Simulation summary

Experiment gives unstrained FeCo2Ga (Fm-3m) a saturation moment per atom of 1.26 μB.
Task: estimate the GGA-PBEsol result for L21 FeCo₂Ga (+2.4% equibiaxial strain in (001)).
Answer: total magnetic moment per atom 1.25 μB per atom

Q: What does HSE give for Sb vacancy in BiSb3Te6 (space group Cm) (site 2a at 0.19 0 0.4) (remark: further charges may be stable)?
A: The (1−/0) level relative to the valence band maximum is 0.00 eV, the (1−/0) level's depth below the conduction band minimum is 0.52 eV, the (2−/1−) level relative to the valence band maximum is 0.00 eV, the (2−/1−) level's depth below the conduction band minimum is 0.52 eV, the (3−/2−) level relative to the valence band maximum is 0.00 eV and the (3−/2−) level's depth below the conduction band minimum is 0.52 eV.